Simulation summary

Q: What does r²SCAN, harmonic give for Ra2BaTeO6 in R-3?
A: The first phonon band gap edge ratio from r2SCAN (upper/lower, 1 when there is no gap) is 1.2, the r2SCAN zero-point vibrational energy is 51.2 meV per atom and the S_vib(298 K, r2SCAN) is 294 J/(mol K).

Q: What does PET-OMAD-S (machine-learned potential) give for Ru2Ir in P-3m1, trigonal?
A: The S at 298.15 K is 93.69 J/(mol K).

Task: estimate the PET-OMAD-S (machine-learned potential) result for Au2Al3Ga in Pn-3m, cubic.
Answer: average linear thermal expansion coefficient at 300 K 12.13 ppm/°C, overall Grueneisen parameter (T = 300 K) 1.668, constant-pressure heat capacity (Cp) at 300 K 141.96 J/(mol K) and S at 298.15 K 199.26 J/(mol K)

Q: What does a learned potential, quasi-harmonic to first order, at constant pressure, on a structure that the potential relaxed and DFT didn't give for Cs2NaCeF6 in Fm-3m, cubic?
A: The constant-pressure heat capacity at 300 K from a machine-learning potential is 242 J/(mol K).

Q: What does PET-MAD, harmonic (on a structure that the potential relaxed and DFT didn't) give for LiOH·H2O in Cm?
A: The MLIP ratio of the top to the bottom of the first phonon gap (1 if gapless) is 1.05, the MLIP zero-point energy E_ZPE is 188.3 meV per atom, the vibrational entropy at 298 K by a learned potential is 82.8 J/(mol K) and the harmonic phonon heat capacity at 298 K calculated with a machine-learned potential is 79.8 J/(mol K).
In experiments on LiOH(H2O) (C2/m), the standard entropy is 71.4 J/(mol K) (298.15 K, low-temperature calorimetry) and the heat capacity is 79.5 J/(mol K) (298 K).

Q: What does PBEsol, quasi-harmonic to first order, at constant pressure, with the electrons' part, if any give for Lu4NiGa12 in Im-3m, cubic?
A: The constant-pressure heat capacity at 300 K calculated with PBEsol is 422 J/(mol K).

Q: What does PBEsol, harmonic give for TbFeN2 in P4/mmm, tetragonal?
A: The PBEsol first phonon gap edge ratio (upper/lower, 1 if gapless) is 1, the E_ZPE from PBEsol phonons is 62.9 meV per atom and the vibrational entropy at 298 K (PBEsol) is 84.4 J/(mol K).

Task: estimate the GGA-PBE result for aluminum (Al) in Fm-3m, cubic.
Answer: average linear thermal expansion coefficient at 300 K 21.43 ppm/°C, overall Grueneisen parameter (T = 300 K) 2.117, constant-pressure heat capacity (Cp) at 300 K 24.15 J/(mol K) and S at 298.15 K 27.91 J/(mol K)
When it is measured, the linear thermal expansion coefficient is 23.9 10⁻⁶/K (298 to 373 K), the Grüneisen parameter is 2.17 (298 K, from thermal expansion data), the heat capacity is 24 J/(mol K) (298 K, pure) and the standard entropy is 6.769 cal/(mol K) (298.1 K, low-temperature calorimetry).

Q: What does a learned potential, harmonic, on a structure that the potential relaxed and DFT didn't give for Cd4Ga3Al5S16 in I-4, tetragonal?
A: The MLIP ratio of the top to the bottom of the first phonon gap (1 if gapless) is 1.06, the MLIP zero-point energy E_ZPE is 46.2 meV per atom and the vibrational entropy at 298 K by a learned potential is 767 J/(mol K).

Q: What does a learned potential, harmonic, at constant volume, on a structure that the potential relaxed and DFT didn't give for Ta3Ir3Sb4 in I-43d, cubic (element: Sb)?
A: The harmonic phonon heat capacity at 298 K calculated with a machine-learned potential is 239 J/(mol K).

Q: What does PBEsol, harmonic give for Zr6RuSn2 in P-62m, hexagonal?
A: The PBEsol first phonon gap edge ratio (upper/lower, 1 if gapless) is 1, the E_ZPE from PBEsol phonons is 25.8 meV per atom and the vibrational entropy at 298 K (PBEsol) is 332.1 J/(mol K).

Task: estimate the PET-OMAD-S (machine-learned potential) result for chalcopyrite CuGaSe2 in I-42d.
Answer: minimum optical phonon frequency ω_min at the Γ point (imaginary modes negative) 59.58 1/cm, average linear thermal expansion coefficient at 300 K 8.160 ppm/°C, overall Grueneisen parameter (T = 300 K) 0.895, constant-pressure heat capacity (Cp) at 300 K 95.24 J/(mol K) and S at 298.15 K 147.56 J/(mol K)
Experimentally, CuGaSe2 (I-42d) has a linear thermal expansion coefficient of 13.1 10⁻⁶/K (in the basal plane, 295 K).

Task: estimate the PET-OMAD-S (machine-learned potential) result for AlBNAs in R3m, rhombohedral.
Answer: minimum optical phonon frequency ω_min at the Γ point (imaginary modes negative) 150.2 1/cm, average linear thermal expansion coefficient at 300 K 3.656 ppm/°C, α⊥c(300 K) 5.482 ppm/°C, αc at 300 K 0.004 ppm/°C, overall Grueneisen parameter (T = 300 K) 0.709 and constant-pressure heat capacity (Cp) at 300 K 68.08 J/(mol K)

Q: What does a learned potential, harmonic, on a structure that the potential relaxed and DFT didn't give for Ba4HgGa in P4/mmm?
A: The MLIP ratio of the top to the bottom of the first phonon gap (1 if gapless) is 1, the MLIP zero-point energy E_ZPE is 12.4 meV per atom and the vibrational entropy at 298 K by a learned potential is 331.2 J/(mol K).

Q: What does GGA-PBEsol give for Sr2NCl in R-3m?
A: The minimum optical phonon frequency ω_min at the Γ point (imaginary modes negative) is 108.2 1/cm, the average linear thermal expansion coefficient at 300 K is 16.23 ppm/°C, the α⊥c(300 K) is 14.61 ppm/°C, the αc at 300 K is 19.49 ppm/°C, the overall Grueneisen parameter (T = 300 K) is 1.509 and the constant-pressure heat capacity (Cp) at 300 K is 94.64 J/(mol K).

Q: What does PET-OMAD-S (machine-learned potential) give for zincblende cadmium(II) sulfide (CdS)?
A: The average linear thermal expansion coefficient at 300 K is 3.547 ppm/°C, the overall Grueneisen parameter (T = 300 K) is 0.413, the constant-pressure heat capacity (Cp) at 300 K is 46.42 J/(mol K) and the S at 298.15 K is 72.94 J/(mol K).
When CdS (P63mc) is measured, the Grüneisen parameter is 0.49 (298 K), the heat capacity is 47.6 J/(mol K) (300 K) and the standard entropy is 70 J/(mol K) (298 K). When CdS (hexagonal, P63mc) is measured, the linear thermal expansion coefficient is 4 10⁻⁶/K (300 K).

Q: What does a learned potential, harmonic, at constant volume, on a structure that the potential relaxed and DFT didn't give for Ag2GaTe2I in I-4m2, tetragonal (element: Ag)?
A: The harmonic phonon heat capacity at 298 K calculated with a machine-learned potential is 145.8 J/(mol K).

Q: What does PBEsol, harmonic give for Li2RhPb in F-43m, cubic?
A: The PBEsol first phonon gap edge ratio (upper/lower, 1 if gapless) is 1.13, the E_ZPE from PBEsol phonons is 39.1 meV per atom and the vibrational entropy at 298 K (PBEsol) is 127.2 J/(mol K).

Task: estimate the GGA-PBEsol result for halite (table salt) (NaCl) (P = 4 GPa).
Answer: average linear thermal expansion coefficient at 300 K 21.63 ppm/°C, overall Grueneisen parameter (T = 300 K) 1.442, constant-pressure heat capacity (Cp) at 300 K 48.12 J/(mol K) and S at 298.15 K 63.20 J/(mol K)
In experiments on NaCl (Fm-3m) at ambient pressure, the Grüneisen parameter is 1.58, the heat capacity is 50.5 J/(mol K) (298.15 K, evaluated compilation) and the standard entropy is 72.11 J/(mol K) (298.15 K). In experiments on NaCl (NaCl structure, Fm-3m) at ambient pressure, the linear thermal expansion coefficient is 40.4 10⁻⁶/K (300 K, X-ray diffraction).

Task: estimate the r²SCAN, harmonic result for NaCl-type silver(I) iodide (AgI) (element: Ag).
Answer: first phonon band gap edge ratio from r2SCAN (upper/lower, 1 when there is no gap) 1, r2SCAN zero-point vibrational energy 11.3 meV per atom, S_vib(298 K, r2SCAN) 115.6 J/(mol K), harmonic vibrational heat capacity at 298 K calculated with r2SCAN 49.4 J/(mol K), mean vibration frequency of silver atoms with the r²SCAN meta-GGA 54 1/cm and one-dimensional root-mean-square displacement of silver at 298 K from r2SCAN 0.186 Å
Measurements on AgI (P63mc) find a heat capacity of 54.4 J/(mol K) (298.15 K, evaluated compilation). Measurements on AgI (phase not stated) find a standard entropy of 116 J/(mol K) (298 K).

Q: What does a learned potential, harmonic, on a structure that the potential relaxed and DFT didn't give for La3AgSnS7 in P63, hexagonal?
A: The MLIP ratio of the top to the bottom of the first phonon gap (1 if gapless) is 1.04, the MLIP zero-point energy E_ZPE is 35.0 meV per atom and the vibrational entropy at 298 K by a learned potential is 386 J/(mol K).

Q: What does PET-OMAD-S (machine-learned potential) give for wurtzite beryllia (BeO) in P63mc, hexagonal (P = 12 GPa)?
A: The minimum optical phonon frequency ω_min at the Γ point (imaginary modes negative) is 302.1 1/cm, the average linear thermal expansion coefficient at 300 K is 2.843 ppm/°C, the α⊥c(300 K) is 3.941 ppm/°C, the αc at 300 K is 0.646 ppm/°C, the overall Grueneisen parameter (T = 300 K) is 0.707 and the constant-pressure heat capacity (Cp) at 300 K is 24.76 J/(mol K).
When BeO (P63mc) at ambient pressure is measured, the linear thermal expansion coefficient is 7.6 10⁻⁶/K (ceramic, 298 to 423 K), the linear thermal expansion coefficient is 7.8 10⁻⁶/K (in the basal plane, 301 to 747 K), the linear thermal expansion coefficient is 8.9 10⁻⁶/K (along c, 301 to 1405 K), the Grüneisen parameter is 1.19 (298 K) and the heat capacity is 25.76 J/(mol K) (300 K).

Q: What does PBEsol+DMFT at 600 K give for TlMoO3 in Fd-3m, cubic (double counting: following, kelvin: 600)?
A: The minimum of the magnetic-ion character at the VBM and at the CBM (DMFT, 0 if gapless or if the gap is set by a wide band) is 0.0 % and the electronic heat capacity coefficient by DMFT is 33.5 mJ/(mol K²).

Task: estimate the PET-MAD, quasi-harmonic to first order, at constant pressure (on a structure that the potential relaxed and DFT didn't) result for Na2ZnGeSe4 in I-42m.
Answer: constant-pressure heat capacity at 300 K from a machine-learning potential 201.6 J/(mol K)

Q: What does PBEsol, harmonic give for cesium hexabromobismuthate(III) (Cs3BiBr6) in P42/m, tetragonal?
A: The PBEsol first phonon gap edge ratio (upper/lower, 1 if gapless) is 1.46, the E_ZPE from PBEsol phonons is 12.6 meV per atom and the vibrational entropy at 298 K (PBEsol) is 574 J/(mol K).

Q: What does harmonic phonons (r²SCAN+U, with PBEsol+U's Born charges) give for Li3CrO2F2 in R-3m, rhombohedral?
A: The phonon heat capacity at 298 K in the harmonic approximation (r2SCAN+U) is 153.6 J/(mol K).

Q: What does r²SCAN, harmonic give for calcium chloride (CaCl2) in Fd-3m, cubic?
A: The first phonon band gap edge ratio from r2SCAN (upper/lower, 1 when there is no gap) is 1.08, the r2SCAN zero-point vibrational energy is 30.5 meV per atom, the S_vib(298 K, r2SCAN) is 105.3 J/(mol K) and the harmonic vibrational heat capacity at 298 K calculated with r2SCAN is 70.5 J/(mol K).
Experiment gives CaCl2 (Pnnm) a heat capacity of 72.9 J/(mol K) (298.15 K, evaluated compilation). Experiment gives CaCl2 (hydrophilite, Pnnm) a standard entropy of 104.6 J/(mol K) (298.15 K).

Q: What does GGA-PBEsol give for AlH3 in R-3c?
A: The S at 298.15 K is 31.020 J/(mol K).
When it is measured, the standard entropy is 30 J/(mol K) (hexagonal, 298.15 K).

Task: estimate the PET-OMAD-S (machine-learned potential) result for pyrite-type platinum dibismuthide (PtBi2) in Pa-3, cubic.
Answer: minimum optical phonon frequency ω_min at the Γ point (imaginary modes negative) 39.15 1/cm, average linear thermal expansion coefficient at 300 K 10.38 ppm/°C, overall Grueneisen parameter (T = 300 K) 1.703, constant-pressure heat capacity (Cp) at 300 K 74.55 J/(mol K) and S at 298.15 K 141.24 J/(mol K)
When PtBi2 (α) is measured, the linear thermal expansion coefficient is 11 10⁻⁶/K (293 K).

Task: estimate the GGA-PBEsol result for KF in Fm-3m.
Answer: average linear thermal expansion coefficient at 300 K 33.40 ppm/°C, overall Grueneisen parameter (T = 300 K) 1.619, constant-pressure heat capacity (Cp) at 300 K 49.52 J/(mol K) and S at 298.15 K 66.64 J/(mol K)
As measured, it has a linear thermal expansion coefficient of 30 10⁻⁶/K, a Grüneisen parameter of 1.45 (298.15 K, thermodynamic), a heat capacity of 49.04 J/(mol K) (298 K) and a standard entropy of 66.57 J/(mol K) (298 K).

Q: What does PBEsol, harmonic give for hexagonal antiperovskite Ba3SbN in P63/mmc?
A: The PBEsol first phonon gap edge ratio (upper/lower, 1 if gapless) is 1.29, the E_ZPE from PBEsol phonons is 22.8 meV per atom, the vibrational entropy at 298 K (PBEsol) is 226.5 J/(mol K) and the vibrational heat capacity at 298 K from PBEsol harmonic phonon calculations is 119.5 J/(mol K).

Q: What does PET-OMAD, anharmonic (SCPH), at 300 K (on a structure that the potential relaxed and DFT didn't) give for hexagonal LiZnSb in P63mc (temperature: 300)?
A: The MLIP-based SCPH volume V at T = 300 K is 20.14 Å3/atom and the vibrational entropy at 300 K by SCPH in a learned potential is 107.7 J/(mol K).